Formula	Symmetry	Case	Theory	Remark	Result	expt.
(001)-oriented tetragonal OsLa4 surface	I41/amd	-	LDA	-	vacuum work function 2.79 eV	-
rhombohedral HgMg4S5	R3m	hole carriers	HSE06 with spin–orbit coupling	-	900 K Seebeck coefficient when doped to 1e+18 carriers per cubic centimeter 651 uV/K; 900 K Seebeck coefficient when doped to 1e+19 carriers per cubic centimeter 452 uV/K; 900 K Seebeck coefficient when doped to 1e+20 carriers per cubic centimeter 254 uV/K; 900 K Seebeck coefficient when doped to 1e+21 carriers per cubic centimeter 68 uV/K	-
triclinic InRb3P2	P-1	-	r2SCAN+rVV10 shifted to the HSE06 gap	-	theoretical offset of the absorption onset above the band gap 0.28 eV; photon energy at which the direct absorption coefficient reaches 10 μm⁻¹ 2.41 eV; direct-transition absorption coefficient α(589 nm) 7.5 per μm; photovoltaic efficiency limit of a 0.5 μm film from direct optical transitions 27.2 %	-
Cd2OS	Cm	-	HSE06 with spin–orbit coupling	-	electrical conductivity per relaxation time σ/τ of the undoped material at 900 K 0.0055 ×10¹⁸ per Ω m s	-
cubic ErNiSb(110) deposited on tetragonal CuGaS2(110)	-	-	r2SCAN+rVV10	-	work of separation (WoS) 1.44 J m-2; d_min (film–substrate) 2.26 Å; interface dipole -1.28 eV	-
orthorhombic Mn4Ac2Ba2O11	Cmmm	-	r2SCAN+U	-	CBM effective mass 0.64 mₑ	-
MgZnNi4O8	C2/m	-	r2SCAN+U shifted to the HSE06 gap	-	theoretical offset of the absorption onset above the band gap 0.70 eV; photon energy at which the direct absorption coefficient reaches 10 μm⁻¹ 3.24 eV; direct-transition absorption coefficient α(589 nm) 0.00 per μm; photovoltaic efficiency limit of a 0.5 μm film from direct optical transitions 8.5 %	-
trigonal Ga2Mo3VC2	P3m1	-	r²SCAN	-	per-atom electron population of the occupied V(3d) states 3.9; occupied V 3d band center relative to the Fermi level -2.71 eV; per-atom electron population of the occupied Mo(4d) states 5.2; occupied Mo 4d band center relative to the Fermi level -3.56 eV; per-atom electron population of the occupied Ga(4s) states 1.1; occupied Ga 4s band center relative to the Fermi level -6.89 eV	-
InSc2Al4N7	R3m	-	r2SCAN-L	-	directionally averaged hole effective mass (harmonic mean) 0.778 mₑ	-
tetragonal MnRb2SiTe4	I-42m	-	r2SCAN+rVV10 shifted to the HSE06 gap	-	ordinary refractive index at 589 nm 2.57; refractive index along the c axis at 589 nm 2.89	-
CaP7	P21/c	(10-2) surface, ending in CaP over 2 P, from the bulk band edges	r²SCAN	-	surface ionization potential 4.47 eV	-
rhombohedral CoNi7	R-3m	-	SevenNet-0 (machine-learned potential)	doubtful: the cell is unstable against strain in DFT	stiffness matrix element C11 324.4 GPa; stiffness matrix element C12 150.5 GPa; stiffness matrix element C13 92.23 GPa; stiffness matrix element C33 373.7 GPa; stiffness matrix element C44 29.19 GPa	-
2H-MoS2	-	hole carriers	HSE06 with spin–orbit coupling	-	600 K Seebeck coefficient when doped to 1e+18 carriers per cubic centimeter 538 uV/K; 600 K Seebeck coefficient when doped to 1e+19 carriers per cubic centimeter 342 uV/K; 600 K Seebeck coefficient when doped to 1e+20 carriers per cubic centimeter 162 uV/K; 600 K Seebeck coefficient when doped to 1e+21 carriers per cubic centimeter 48 uV/K	-
triclinic Ni13V2	P-1	neutral vacant Ni site (site 4 of 7), 30-atom cell, Ni-rich growth conditions	HSE06	doubtful: it includes the strain energy of another functional's geometry	energy of formation 1.32 eV	-
tetragonal Al2Zn2Ca	I4/mmm	-	r²SCAN	-	atomic volume 19.0 Å³ per atom	-
Nb2CSe2	R-3m	-	HSE06+D3(BJ)	-	frequency of the lowest Γ-point optical mode (negative values denote imaginary frequencies) 118.7 cm-1	-
BaSrLaBiO6	P222	-	r²SCAN	-	EFG tensor eigenvalue Vzz for La 0.99 ×10²¹ V/m²; electric field gradient asymmetry η at the lanthanum nucleus 0.59; La NQCC (absolute value) 4.93 MHz; frequency of the uppermost La NQR line 1.02 MHz; EFG tensor eigenvalue Vzz for Bi 1.02 ×10²¹ V/m²; electric field gradient asymmetry η at the bismuth nucleus 0.60	-
monoclinic Ge2MoO6	C2/c	-	r2SCAN+U	-	EFG tensor eigenvalue Vzz for Ge 5.03 ×10²¹ V/m²; electric field gradient asymmetry η at the germanium nucleus 0.37; Ge NQCC (absolute value) 23.8 MHz; frequency of the uppermost Ge NQR line 3.93 MHz; EFG tensor eigenvalue Vzz for Mo -7.77 ×10²¹ V/m²; electric field gradient asymmetry η at the molybdenum nucleus 0.36	-
trigonal RuCoBaO6	P312	-	r2SCAN+U	-	CBM effective mass 2.00 mₑ	-
triclinic Na2Se2O7	P-1	-	r²SCAN	-	stiffness coefficient c44 12.9 GPa; stiffness coefficient c55 18.6 GPa; stiffness coefficient c66 15.0 GPa; stiffness coefficient c14 1.9 GPa; stiffness coefficient c15 1.5 GPa; stiffness coefficient c16 -3.2 GPa	-
orthorhombic V2TaSi6	C222	-	PET-OMat-S (machine-learned potential)	-	frequency of the lowest Γ-point optical mode (negative values denote imaginary frequencies) 137.2 cm-1	-
Na2CN2	C2/m	-	r²SCAN	-	optical dielectric constant 2.64; ionic permittivity 3.48; index of refraction (n) 1.62; birefringence Δn 0.316; sub-bandgap reflectance 0.057; electronic contribution to the polarizability 5.38 Å³ per formula unit	-
interface between HfN and 3C-SiC(110)	-	-	r2SCAN with HSE06 band edges	this method failed its lab check	n-type barrier height 0.93 eV; p-type barrier height 1.29 eV	-
hexagonal PdTi2N	P63/mmc	-	PET-MAD-S 1.6 (machine-learned potential)	-	atomic volume 12.6 Å³ per atom	-
Pt8Ga2Sn	C2/m	-	r²SCAN	-	mean Bader charge on platinum atoms -0.39 e; mean Bader charge on gallium atoms 0.97 e; mean Bader charge on tin atoms 1.16 e	-
tetragonal AlGaSb2	I-42d	temperature: 300	r2SCAN+rVV10	-	largest principal value of the r2SCAN BTE lattice thermal conductivity tensor at 300 K 42.80 W/m·K; κL (avg., isotopically pure, 300 K, r2SCAN-BTE) 42.69 W/m·K; τ_4ph⁻¹/τ_tot⁻¹ for heat-carrying modes (r2SCAN-BTE, T = 300 K) 18.1 %; phonon mean free path at 50% cumulative lattice thermal conductivity at 300 K (BTE, r2SCAN) 1267.5 nm; aa component of the lattice thermal conductivity tensor at 300 K (BTE with r2SCAN force constants) 42.80 W/m·K; b-axis κl at T = 300 K obtained by solving the BTE with the r²SCAN functional 42.80 W/m·K	-
Mg2InBi	P21/m	-	r2SCAN+rVV10	-	worst-axis resistivity scaling figure of merit ρ0 × λ 31.1 ×10⁻¹⁶ Ω m²	-
tetragonal In3ZnBa	I-4m2	-	r²SCAN	-	mean Bader charge on barium atoms 1.25 e; mean Bader charge on zinc atoms -0.22 e; mean Bader charge on indium atoms -0.34 e	-
monoclinic Ga3Zn9La	C2/m	-	r²SCAN	-	intensity reflection coefficient at 450 nm 73 %; intensity reflection coefficient at 550 nm 76 %; intensity reflection coefficient at 633 nm 75 %; intensity reflection coefficient at 650 nm 75 %	-
Ba3MnPuS6	R-3c	-	r2SCAN+rVV10	-	density of states at the Fermi level 0.38 per eV per atom	-
AlNbO4	P2/c	at 300 K	r²SCAN	-	lattice thermal conductivity κL in the a direction 11 W/m·K; LTC along the b-axis 6.8 W/m·K; lattice thermal conductivity along the c axis 12 W/m·K	AlNbO4 (C2/m): thermal conductivity = 2 W/(m K) (polycrystal, 90.6% dense, 298 K, laser flash with DSC heat capacity)
hexagonal In3AgLa3Ge2	P-62m	-	r²SCAN	-	La 5d PDOS at EF (states/eV/La atom) 0.80; La 4f PDOS at EF (states/eV/La atom) 0.092; Ag 4d PDOS at EF (states/eV/Ag atom) 0.14; In 5s PDOS at EF (states/eV/In atom) 0.096; In 5p PDOS at EF (states/eV/In atom) 0.31; Ge 4s PDOS at EF (states/eV/Ge atom) 0.029	-